Computed values

At the r2SCAN level, orthorhombic Pt2Ca3Sb3 (Cmcm) shows a density of states at the Fermi energy of 0.26 per eV per atom.

According to vdW-DF3-opt2, half-Heusler SnPtMn (F-43m) has a local spin moment on Mn of 3.65 Bohr magnetons. Experimentally, SnPtMn (F-43m) has an ordered moment of 3.52 μB (cubic half-Heusler, for Mn, 2 K, powder neutron diffraction).

At the r2SCAN level, a neutral Mg vacancy (site 1 of 4) in Mg7NiO8 (P4/mmm) (32-atom cell) shows a net magnetic moment of the simulation cell (spin only) of 2.002 Bohr magnetons and a largest single-site spin moment (m_max) of 1.186 Bohr magnetons.

At the r2SCAN level, cubic Ir6Sc2P (Fm-3m) shows a volume-normalised absorption cross-section of a small spherical particle in water over 400–700 nm of 9.7 μm²/μm³ and a volume-normalised absorption cross-section of a small spherical particle in water over 700–1350 nm of 3.4 μm²/μm³.

According to r2SCAN, tetragonal NiFe2Mo (P4/mmm) (2.5 GPa) (remark: doubtful) has a lowest zone-center optical phonon frequency (negative if imaginary) of 173.4 1/cm.

According to LDA, rhombohedral Al4CuCo2 (R-3m) has a formation energy per atom of -0.47 eV atom⁻¹.

At the r2SCAN + spin-orbit coupling level, electrons in the conduction band of beta-Zn2BaP2 (remark: The undoped crystal's own electrons and holes change the coefficient by 10 μV/K or more up to 10¹⁸ per cm³ at 300 K, up to 10¹⁹ at 600 K and up to 10¹⁹ at 900 K, and the second set's often at heavier doping and lower temperature too. Those values hang on the gap, and on giving electrons and holes the same relaxation time. r2SCAN usually makes a gap too narrow. HSE06 gives these bands a gap of 0.53 eV) shows a Seebeck coefficient at 300 K and a carrier concentration of 1e+18 cm⁻³ of -242 μV/K, a Seebeck coefficient at 300 K and a carrier concentration of 1e+19 cm⁻³ of -177 μV/K and a Seebeck coefficient at 300 K and a carrier concentration of 1e+20 cm⁻³ of -51 μV/K.

At the r2SCAN0 level, BiO(IO3) (Pca21) shows a lattice parameter a of 5.639 Å, a unit-cell edge length b of 11.108 Å and a lattice parameter c of 5.726 Å. When BiO(IO3) (Pca21) is measured, a = 5.658, b = 11.039, c = 5.748 Å (296 K, diffraction, on the paper's own axes).

At the r2SCAN+U level, cubic Mn3Cr4CmO12 (Im-3) shows a principal component of the electric field gradient at the manganese site of 9.77 ×10²¹ V/m², an asymmetry parameter of the electric field gradient at Mn of 0.33, a size of the Mn NMR quadrupolar coupling CQ of 78.0 MHz, a highest zero-field quadrupole resonance frequency of the Mn nuclei of 22.9 MHz, a principal component of the electric field gradient at the chromium site of -0.84 ×10²¹ V/m² and an asymmetry parameter of the electric field gradient at Cr of 0.00.

According to r2SCAN, Rb2Gd4Cu4S9 (C2/m) has a theoretical band-gap energy of 1.07 eV. When it is measured, the optical gap is 1.94 eV (at an unstated temperature, by diffuse reflectance).

At the r2SCAN level, orthorhombic RhVO4 (rhodium vanadate) (Cmmm) shows a real part ε1 of the complex permittivity for 633 nm light of 5.6 and an imaginary permittivity ε″ at 633 nm of 12.

According to r2SCAN, the (103) surface of Sn2As3P (Imm2) (remark: may be polar) has a surface formation energy of 0.42 J/m^2.

At the r2SCAN+rVV10 with HSE06 band edges level, Ni (001) on top of HfO2 (001) (baddeleyite type) shows an n-type barrier height of 1.87 eV. As measured, Ni on HfO2 has a Schottky barrier for electrons of 3.4 eV (ALD film on (100) Si, internal photoemission).

According to r2SCAN, trigonal HfGd2N3 (P-3m1) has an interband contribution to ε2 at 3 eV of 4.1 and an interband contribution to ε2 at 5 eV of 5.0.

According to r2SCAN, La3Al4Sn2 (P-62m) (remark: metallic, and in good metals electrons carry most of the heat) has a Pugh's ratio B/G of 1.78, a longitudinal speed of sound of 4.47 km/s, a transverse speed of sound of 2.54 km/s, a Debye velocity of 2.82 km/s, a Debye temperature TD of 285 K and a κph,min of 0.61 W/m·K.

According to r2SCAN, monoclinic Hg4ZnBeSe4Te2 (Cm) (4 GPa) has a lowest zone-center optical phonon frequency (negative if imaginary) of 14.12 1/cm.